DFT results

- monoclinic ordered V3W1.5Mo0.5 (space group P2_1/m, monoclinic): r2SCAN local magnetic moment on Mo -0.05 Bohr magnetons
- rhombohedral Li12Al13O26(11-23) surface (space group R-3, rhombohedral): r2SCAN γ_surf 1.40 J/m2
- orthorhombic ordered In0.75Ga0.25P0.5As0.5 (space group Cmm2, orthorhombic): HSE06 ρ 5.067 g/cc, average nearest-neighbour interatomic distance 2.489 Å
- I4/m Ga2Te5(121) covered by Pm-3m TmMg(110): r2SCAN+rVV10 (remark: this method failed a lab check: work of separation) W_sep 2.06 J/m2
- orthorhombic RhCmO3 (space group Pnma, orthorhombic): r2SCAN mean atomic volume 12.1 Å³/atom
- ScRhPtZn (space group F-43m): PBEsol electron-phonon coupling constant λ 0.224, average distance an electron travels between collisions at 300 K 17.23 nm
- tetragonal Fe2Pt9Ag (space group P4/mmm, tetragonal): r2SCAN total magnetic moment per atom 0.81 μB/atom
- Fm-3m SrPo(100) covered by P4/mmm TiAl(101): r2SCAN+rVV10 shortest distance across the interface 2.97 Å, interfacial dipole energy 1.31 eV
- monoclinic Ba5Pt (space group Cm, monoclinic): r2SCAN mean atomic volume 54.1 Å³/atom
- CoNbO4 (space group C2/m), interstitial Nb: r2SCAN with HSE06 band edges no. of unpaired electrons for defect charge +5 0.00, no. of unpaired electrons for defect charge +4 1, no. of unpaired electrons for defect charge +3 0.00
- triclinic C15H13Br2CoN5S (space group P-1, triclinic): r2SCAN+rVV10 average Bader charge of Co 1.09 e, average Bader charge of C 0.15 e, average Bader charge of N -0.64 e, average Bader charge of H 0.10 e, average Bader charge of S -0.12 e, average Bader charge of Br -0.63 e
- tetragonal MgZrPt2Sb2 (space group I-42d, tetragonal): HSE06 + SOC 300 K conductivity-to-relaxation-time ratio (undoped) 8.9e-05 ×10¹⁸ per Ω m s, 600 K conductivity-to-relaxation-time ratio (undoped) 0.021 ×10¹⁸ per Ω m s, 900 K conductivity-to-relaxation-time ratio (undoped) 0.18 ×10¹⁸ per Ω m s
- zinc-blende indium monophosphide (space group F-43m, cubic), pair made of P-site C and P-site O: HSE06 total magnetic moment in charge state 0 0 Bohr magnetons
- orthorhombic ordered ZnTe0.8S0.2 (space group Imm2, orthorhombic), S-site N, defect formation energy minimized over growth conditions: r2SCAN+rVV10 with HSE06 band edges formation energy E_f of the defect with charge 0 for a Fermi level at the top of the valence band 2.03 eV, formation energy E_f of the defect with charge -1 for a Fermi level at the top of the valence band 2.08 eV
- LaYRh6B4 (space group Pmmm): r2SCAN ρλ along the worst axis 30.8 ×10⁻¹⁶ Ω m²
- B32 LiIn: vdW-DF2 formation enthalpy -0.20 eV per atom
- cubic ordered KMg0.5Hg0.5F3 (space group Fm-3m, cubic): r2SCAN energy offset between the first and second valence bands 0.00 eV
- orthorhombic barium titanium oxide (space group Amm2, orthorhombic): rigid-ion Morse (force field) (remark: doubtful) mean atomic volume 12.8 Å³/atom; vs expt.: volume = 12.85 Å³/atom (diffraction)
- monoclinic BaCF(001) surface (space group C2/m, monoclinic), top layer F, then Ba, from the bulk band edges: HSE06 surface ionization energy 5.47 eV
- Ga2S3 (space group Imm2), Ga on S's site, site 4d at 0 0.33 0.24: r2SCAN with HSE06 band edges (remark: further charges may be stable) luminescence band width at 300 K for capture of a hole by the defect with charge 0 0.41 eV
- cubic MgBe3Al4B4 (space group P-43m, cubic), spin polarisation off: r2SCAN bulk elastic modulus 132 GPa
- triclinic NaFe2I2Br6 (space group P-1, triclinic): r2SCAN+U+rVV10 shifted to the HSE06 gap calculated energy difference ΔE (absorption onset minus band gap) 0.36 eV, direct optical absorption onset E_onset at 10 μm⁻¹ 2.31 eV, direct contribution to the absorption coefficient at 589 nm 3.4 per μm, photovoltaic efficiency limit of a 0.5 μm film from direct optical transitions 20.9 %
- triclinic C11H16N6O6 (space group P-1, triclinic): r2SCAN+rVV10 hole effective mass at 3° from the a axis 6.6 m_0, mh* (4° from b) 16 m_0
- orthorhombic Ba3Al2Sn3 (space group Cmcm, orthorhombic): r2SCAN bare intraband plasma frequency ħω_p 1.64 eV, smallest principal Drude plasma energy ħω_p 1.08 eV, lowest bulk plasmon energy 10.79 eV, absorptance averaged over the solar spectrum in the opaque limit 52 %, visible light transmission (VLT) through a 10 nm film 23 %, spectral width of the indefinite-permittivity range 0.00 eV
- tetragonal ScIn3(PO4)4(112) surface (space group P-4m2, tetragonal): r2SCAN γ_surf 1.47 J/m2
- TaV5Ir2 (space group P-4m2): r2SCAN Fermi-level DOS projected onto Ta 5d orbitals (per eV per Ta atom) 0.28, Fermi-level DOS projected onto V 3d orbitals (per eV per V atom) 0.54, Fermi-level DOS projected onto Ir 5d orbitals (per eV per Ir atom) 0.20
- Ag0.5Cu0.5AlS2 (space group I-42d, tetragonal), random substitutional alloy: r2SCAN mean atomic volume 19.7 Å³/atom
- monoclinic BiRuTe (space group P2_1/c, monoclinic): r2SCAN specific isochoric heat capacity cv at T = 298 K 0.163 J/(g K)
- largely disordered Lu3Ru on amorphous HfO2: r2SCAN with HSE06 band edges (remark: a learned potential made the glass; doubtful) Schottky barrier height for holes 4.683 eV
- orthorhombic Rh2CuNiAl2 (space group Cmcm, orthorhombic): HSE06 near-Fermi-level density of states (DOS, window half-width ≈ 0.4 eV) 0.345 states/eV per atom
- rhombohedral ordered CaNiSi0.75Ge0.25 (space group R3, rhombohedral), biaxial ε∥ = +4.5%, (0001) plane: HISS near-Fermi-level density of states (DOS, window half-width ≈ 0.4 eV) 0.243 states/eV per atom, ΔE vs. the undeformed cell 30.44 meV per atom, average of the two in-plane principal stresses (tension taken as positive) 5.267 GPa
- rhombohedral BaHgO2 (space group R-3m, rhombohedral): r2SCAN single-crystal elastic constant C11 63.3 GPa, single-crystal elastic constant C12 31.2 GPa, single-crystal elastic constant C13 45.1 GPa, single-crystal elastic constant C33 140 GPa, single-crystal elastic constant C44 4.0 GPa, single-crystal elastic constant C14 -2.2 GPa